Computed values

formula & space group & system & theory & remark & result & experimental value \\
\hline
baddeleyite-type scandium oxyfluoride & - & - & DFT-HSE06 & - & κ$_{ph}$(300 K) along a from HSE06 Boltzmann transport calculations 5.76 W/m·K; lattice contribution to the thermal conductivity along b at 300 K (Boltzmann transport, HSE06 hybrid functional) 7.26 W/m·K; κ$_L$ along c at 300 K (HSE06, phonon BTE) 8.60 W/m·K; cutoff MFP giving half of the total lattice thermal conductivity at 300 K by the BTE with the HSE06 hybrid functional 8.7 nm; orientation-averaged phonon thermal conductivity at 300 K excluding phonon-isotope scattering (BTE with the HSE06 hybrid functional) 7.26 W/m·K; four-phonon scattering fraction for heat-carrying phonons at 300 K (BTE, HSE06) 8.1 % & - \\
CaRh$_2$Sn$_2$ intermetallic & I4/mmm & - & DFT-r2SCAN & - & compression modulus 92 GPa & - \\
TiPt$_{12}$Ga$_3$ intermetallic & P4/mmm & - & DFT-r2SCAN & - & mean Bader atomic volume of titanium 8.6 Å^3; mean Bader atomic volume of platinum 16.6 Å^3; mean Bader atomic volume of gallium 10.4 Å^3 & - \\
Mg$_2$ZrRh intermetallic & P4mm & - & DFT-r2SCAN & - & N_4d(E$_F$) of Zr in states/(eV·Zr atom) 1.31; N_4d(E$_F$) of Rh in states/(eV·Rh atom) 0.37 & - \\
monoclinic hafnium oxide & P2$_1$/c & In–Si defect pair (In$_\text{Hf}$–Si$_\text{Hf}$) & DFT-HSE06 & - & magnetic moment (q = 0) 1 μ_B; magnetic moment (q = -1) 0 μ_B & - \\
rhodium indium selenide (Rh$_3$In$_2$Se$_2$) & R$\bar{3}$m & - & DFT-r2SCAN & - & colour parameter L* 73; color coordinate a* -2; color parameter b* 5; metric chroma C*$_{ab}$ 5 & - \\
SrY$_2$Sn$_2$ intermetallic & P4/mbm & - & DFT-r2SCAN & - & electric field gradient V$_{zz}$ at Sn 17.3 ×10²¹ V/m²; η of the EFG at Sn 0.20 & - \\
NbGa$_3$ intermetallic & I4/mmm & - & DFT-r2SCAN & - & ⟨ε$_2$^inter⟩ (800–2500 nm) 11 & - \\
AgNCO & Cmcm & -0.8% biaxial strain parallel to (010) & r²SCAN+D4 & - & calculated electronic band gap 2.3 eV & unstrained AgNCO (Cmcm): optical gap 4.0 eV (optical) \\
zinc-blende ZnS & F-43m & Al on Zn's site next to interstitial H & DFT-HSE06 & - & metastable (+2/+1) level relative to the valence band maximum 2.11 eV; metastable (+2/+1) level's depth below the conduction band minimum 1.26 eV; metastable (+1/0) level relative to the valence band maximum 0.62 eV; metastable (+1/0) level's depth below the conduction band minimum 2.76 eV & - \\
ZrZn$_3$ intermetallic & P6$_3$/mmc & W substitutional on Zr (W$_\text{Zr}$), 1 out of 6 & r²SCAN+SOC & - & density of states within about 0.4 eV of the Fermi energy 0.376 states/eV per atom & - \\
body-centered cubic titanium & - & - & DFT (LDA) & - & density of states within about 0.4 eV of the Fermi energy 2.056 states/eV per atom & - \\
copper bismuth titanium sulfide (CuBiTiS$_4$) & Imma & - & DFT-r2SCAN & - & density of states within about 0.4 eV of the Fermi energy 0.142 states/eV per atom & - \\
A7 P & R-3m & at 600 K & r²SCAN+rVV10 & metallic, and in good metals electrons carry most of the heat; by r2SCAN, their part is 19 W/(m K) at 300 K; the lattice part leaves out scattering by electrons, so may be too high & a-axis lattice thermal conductivity of a single 100 nm grain 13 W/m·K; lattice thermal conductivity along the b axis within a single 100 nm grain 13 W/m·K; phonon thermal conductivity in the c direction inside one 100 nm grain 3.7 W/m·K & - \\
SnGaKSeS$_3$ & P1 & - & DFT (LDA) & - & compression modulus 20 GPa & - \\
calcium platinum oxide (CaPtO$_3$) & Pnma & calculated at 300 K & DFT-r2SCAN & - & lattice heat conductivity 5.0 W/m·K; κ$_L$ (isotopically pure) 5.0 W/m·K; lattice thermal conductivity κ$_L$ for 100 nm grains 3.7 W/m·K; lattice thermal diffusivity (D$_{lat}$) 1.8 mm²/s; volumetric heat capacity at constant volume 2.78 MJ/(m³ K); heat-capacity-weighted anharmonic linewidth-to-frequency ratio in percent 3.5 & - \\
Ca3TeO6 & P21/c & holes & HSE06 + SOC & - & Seebeck coefficient at 300 K and a carrier concentration of 1e+18 cm⁻³ 772 μV K⁻¹; Seebeck coefficient at 300 K and a carrier concentration of 1e+19 cm⁻³ 573 μV K⁻¹; Seebeck coefficient at 300 K and a carrier concentration of 1e+20 cm⁻³ 376 μV K⁻¹; Seebeck coefficient at 300 K and a carrier concentration of 1e+21 cm⁻³ 185 μV K⁻¹ & - \\
neodymium nickel oxide (Nd$_4$Ni$_3$O$_{10}$) & P2$_1$/c & - & r²SCAN+U & - & V/N 12 Å³/atom & volume 11.81 Å³/atom (diffraction) \\
ZrAuGa intermetallic & C2/m & - & DFT-PBEsol & - & formation enthalpy -0.6 eV atom⁻¹ & - \\
TiNi$_3$Se$_2$S$_2$ & Cmm2 & - & DFT-HSE06 & - & calculated E$_g$ (direct) 1.36 eV & - \\
Ag$_3$AsSe$_4$ & I$\bar{4}$2m & temperature: 300, bands: hse06, doping: 20 & Boltzmann transport at a constant relaxation time (r²SCAN's bands fitted to HSE06's, with spin-orbit coupling) & - & thermopower at 300 K for electron doping of 10²⁰ cm⁻³ within the constant scattering time approximation -45 μV K⁻¹; conductivity effective mass at an electron concentration of 10²⁰ cm⁻³ and 300 K 0.29 m₀; complexity factor (n-type, 10²⁰ carriers/cm³, 300 K) 1.2; peak thermoelectric power factor (PF) for electrons at 300 K with a constant relaxation time of 10 fs 1.1 μW/(cm K²); doping-optimised n-type power factor along the most favourable axis at 300 K for a 10 fs scattering time 1.2 μW/(cm K²); n-type power factor anisotropy at 300 K (best-axis peak over worst-axis value at the same doping) 1.0 & - \\
ScAgAuIn intermetallic & F$\bar{4}$3m & - & DFT-r2SCAN & - & colour parameter L* 78; color coordinate a* 3; color parameter b* 7; metric chroma C*$_{ab}$ 8 & - \\
Sb(0001) coating on corundum-structured Al$_2$O$_3$(0001) & - & - & r²SCAN+rVV10 & this method failed a lab check: a work of adhesion's change between two substrates & W$_{sep}$ 0.430 J/m^2; min(W$_{sep}$, 2γ_metal) 0.429 J/m^2 & - \\
HP3-silicon disulfide & - & - & r²SCAN+rVV10 & - & pressure coefficient of the mean refractive index 31.44 10⁻³ per GPa; maximum stress-optic coefficient 45.67 per TPa; max. AOFM for longitudinal acoustic waves 21.23 10⁻¹⁵ s³/kg; largest Brillouin scattering figure of merit n⁷p²/ρv 1182 10⁻⁹ m² s/kg & - \\
SrIrTeO6 & P312 & - & r²SCAN and HSE06 & signs depend on the cell's orientation & piezoelectric coefficient e14 -0.04 C m⁻²; piezoelectric coefficient e22 -0.10 C m⁻² & - \\
titanium platinum germanide (Ti$_2$Pt$_8$Ge) & Immm & - & DFT-r2SCAN & - & Im ε$_{inter}$ at ħω = 3 eV 25; Im ε$_{inter}$ at ħω = 5 eV 8.2 & - \\
thallium calcium cobalt fluoride (Tl$_2$CaCoF$_6$) & R$\bar{3}$m & - & r²SCAN+U & - & volume magnetization μ$_{0M}$ 0.22 T & - \\
Cs2GaTiCl6 & Immm & - & r²SCAN+U+rVV10 & - & density-of-states mass of conduction electrons 15 m₀; N$_c$ at 300 K 1.4e+21 cm^-3; CB1–CB2 separation within the CBM spin channel 0.03 eV; m$_h$ 23 m₀; valence band DOS mass 11 m₀; 300 K effective density of valence-band states N$_V$ 8.7e+20 cm^-3 & - \\
sodium platinum oxide (NaPtO$_3$) & R$\bar{3}$ & - & DFT-r2SCAN & - & average net Bader charge per Na atom 0.89 e; average net Bader charge per Pt atom 1.81 e; average net Bader charge per O atom -0.90 e & - \\
SrIn2Al2 & I4/mmm & - & DFT-r2SCAN & - & electric field gradient V$_{zz}$ at Sr 1.72 ×10²¹ V/m²; η of the EFG at Sr 0.00; unsigned quadrupole coupling constant (QCC) of Sr 12.7 MHz; highest-frequency Sr NQR line 2.11 MHz; electric field gradient V$_{zz}$ at In -10.1 ×10²¹ V/m²; η of the EFG at In 0.00 & - \\
diamond cubic Si & Fd-3m & Au on Si's site next to interstitial H & DFT-HSE06 & - & (+1/0) level relative to the valence band maximum 0.20 eV; (+1/0) level's depth below the conduction band minimum 0.94 eV; (0/-1) level relative to the valence band maximum 0.64 eV; (0/-1) level's depth below the conduction band minimum 0.51 eV; (-1/-2) level relative to the valence band maximum 1.00 eV; (-1/-2) level's depth below the conduction band minimum 0.15 eV & - \\
Hf2Mn2Si2C & C2/m & - & r²SCAN + SOC & - & MAE/V 1.25 MJ/m³; MCA energy 0.37 meV per magnetic atom & - \\